tetragonal VCrIr2 in P4/mmm | r²SCAN | DOS(EF) (with SOC) 0.66 per eV per atom | binding energy per atom relative to free atoms (SOC included) 5.63 eV per atom
cubic Ba2NiWO6 in Fm-3m | LAK (remark: in its own antiferromagnetic order) | magnetic moment 0.00 μB/atom
Y3Sc3CuTe2 in P-62m | r²SCAN | CIE 1976 lightness 73 | color coordinate a* 2 | CIELAB b* (+ yellow, − blue) 8 | C* (CIELAB color) 8
orthorhombic Rb2HgH4 in Cmcm | r²SCANh | heat of formation -0.17 eV per atom
Ba2YAgO4 in P4/mmm, at 10 GPa | PBEsol | calculated smallest direct gap 1.620 eV
monoclinic HfTiMo2N4 in C2/m, (010) facet, d_slab = 7.2 Å | LDA (remark: doubtful: it includes the strain energy of another functional's geometry) | surface formation energy 2.86 J/m2
orthorhombic Ni4Zn2AlGe in Pmmm | RPA on RPBE's orbitals, for r²SCAN's lowest face | RPA surface energy 1.51 J/m2
triclinic C6H10MnN8O in P-1 | r²SCAN+rVV10 | average QTAIM atomic volume of Mn 9.9 Å3 | average QTAIM atomic volume of C 9.1 Å3 | average QTAIM atomic volume of O 18.7 Å3 | average QTAIM atomic volume of N 14.2 Å3 | average QTAIM atomic volume of H 5.2 Å3
orthorhombic Sr2LaAlO5 in Pbcm | an estimate of Ce³⁺'s light (PBEsol ΔSCF and a learned potential's force constants) | estimated Stokes shift for trivalent cerium 0.23 eV | estimated PL linewidth of each Ce(III) doublet component at room temperature 196 meV
PtPbAsO6 in P312, neutral Pt interstitial, 27-atom cell | HSE06 | average DOS within approximately ±0.4 eV of the Fermi level 0.165 states/eV per atom
hexagonal MoNi5 in P-62m | r²SCAN | Js 0.12 T | spin polarisation P(EF) -21 %
tetragonal CrMn2CuN in P-4m2 | r²SCAN | EFG Vzz (N) -1.70 ×10²¹ V/m² | ηQ(N) 0.00 | N quadrupolar coupling magnitude 0.840 MHz | highest-frequency N NQR line 0.630 MHz